{"formula": "ZrTa2C3", "sg": "P-3m1", "xc": "DFT-r2SCAN", "ρ_0 × λ (∥ c) [10⁻¹⁶ Ω m²]": 10.56}
{"formula": "rutile RhO2", "case": "in the unit cell of IrO2", "xc": "DFT-PBEsol", "ρ_0 × λ (∥ c) [10⁻¹⁶ Ω m²]": 11.78}
{"formula": "TiNbC2", "sg": "P4/mmm", "case": "1 + 1 superlattice", "xc": "DFT-r2SCAN", "ρ_0 × λ (∥ c) [10⁻¹⁶ Ω m²]": 9.625}
{"formula": "hexagonal close-packed Ti", "xc": "DFT-PBEsol", "ρ_0 × λ (∥ c) [10⁻¹⁶ Ω m²]": 9.787}
{"formula": "LuCu2Si2", "sg": "I4/mmm, No. 139", "case": "in the unit cell of CaCu2Si2", "xc": "DFT-PBEsol", "ρ_0 × λ (∥ c) [10⁻¹⁶ Ω m²]": 12.98}
{"formula": "RuPd", "sg": "R-3m, No. 166", "case": "superlattice with 1/1 periodicity", "xc": "DFT-PBE", "ρ_0 × λ (∥ c) [10⁻¹⁶ Ω m²]": 4.583}
{"formula": "LaAl2Ge2", "sg": "P-3m1", "xc": "DFT-PBEsol", "ρ_0 × λ (∥ c) [10⁻¹⁶ Ω m²]": 57.76}
{"formula": "HfNbTiN3", "sg": "I4mm", "xc": "DFT-r2SCAN", "ρ_0 × λ (∥ c) [10⁻¹⁶ Ω m²]": 87.73}
{"formula": "Ga3N2As", "sg": "P3m1, No. 156", "xc": "r2SCAN+rVV10", "ρ_0 × λ (∥ c) [10⁻¹⁶ Ω m²]": 91.61}
{"formula": "VTiNbN3", "sg": "I4mm, No. 107", "xc": "DFT-PBEsol", "ρ_0 × λ (∥ c) [10⁻¹⁶ Ω m²]": 9.650}
{"formula": "gamma-CuTi-type TiAg", "case": "(001) biaxial strain, ε = -1.5%", "xc": "DFT-PBEsol", "ρ_0 × λ (∥ c) [10⁻¹⁶ Ω m²]": 16.86, "mean in-plane stress (negative in compression) [GPa]": -2.365}
{"formula": "3C-Ag", "case": "(001) biaxial strain, ε = +0.75%", "xc": "revPBE", "ρ_0 × λ (∥ c) [10⁻¹⁶ Ω m²]": 8.792}
{"formula": "rock-salt TiC", "sg": "Fm-3m", "case": "-1.2% biaxial strain in the (001) plane", "xc": "DFT-r2SCAN", "ρ_0 × λ (∥ c) [10⁻¹⁶ Ω m²]": 23.76, "strain energy [meV per atom]": 5.600, "mean in-plane stress (negative in compression) [GPa]": -7.615}
{"formula": "D022 NbAl3", "sg": "I4/mmm", "xc": "DFT-PBEsol", "ρ_0 × λ (∥ c) [10⁻¹⁶ Ω m²]": 65.70}
{"formula": "Al3N2P", "sg": "P3m1, No. 156", "xc": "r2SCAN+D3(BJ)", "ρ_0 × λ (∥ c) [10⁻¹⁶ Ω m²]": 77.28}
{"formula": "BaSn5", "sg": "P6/mmm, No. 191", "xc": "DFT-PBEsol", "ρ_0 × λ (∥ c) [10⁻¹⁶ Ω m²]": 13.95}
{"formula": "TiAl3", "sg": "P4/mmm, No. 123", "xc": "DFT-PBEsol", "ρ_0 × λ (∥ c) [10⁻¹⁶ Ω m²]": 9.427}
{"formula": "AlB2-type ZrB2", "xc": "DFT-r2SCAN", "ρ_0 × λ (∥ c) [10⁻¹⁶ Ω m²]": 24.43}
{"formula": "TaN", "sg": "P-62m, No. 189", "xc": "DFT-r2SCAN", "ρ_0 × λ (∥ c) [10⁻¹⁶ Ω m²]": 39.26}
{"formula": "TiB2", "sg": "P6/mmm", "case": "on the lattice of MgB2", "xc": "DFT-PBE", "ρ_0 × λ (∥ c) [10⁻¹⁶ Ω m²]": 25.36}
{"formula": "LaAlSi", "sg": "P-6m2, No. 187", "case": "in the unit cell of SrAlSi", "xc": "DFT-PBEsol", "ρ_0 × λ (∥ c) [10⁻¹⁶ Ω m²]": 42.10}
{"formula": "hcp Y", "sg": "P63/mmc, No. 194", "xc": "DFT-PBE", "ρ_0 × λ (∥ c) [10⁻¹⁶ Ω m²]": 6.162, "shear modulus (VRH average) [GPa]": 25.67, "polycrystalline Young's modulus (Hill) [GPa]": 63.94, "elastic constant C11 [GPa]": 76.66, "elastic constant C12 [GPa]": 25.97, "elastic constant C13 [GPa]": 22.84, "measured": "shear modulus 25.6 GPa (CRC handbook value), Young's modulus 66.3 GPa (derived from other measured elastic data), C11 77.9 GPa (hexagonal, single crystal, 298 K, adiabatic), C12 28.5 GPa (hcp, single crystal, 350 K), C13 21 GPa (hcp, single crystal, 300 K)"}
{"formula": "RuMoN", "sg": "I-4m2, No. 119", "xc": "DFT-PBEsol", "ρ_0 × λ (∥ c) [10⁻¹⁶ Ω m²]": 9.776}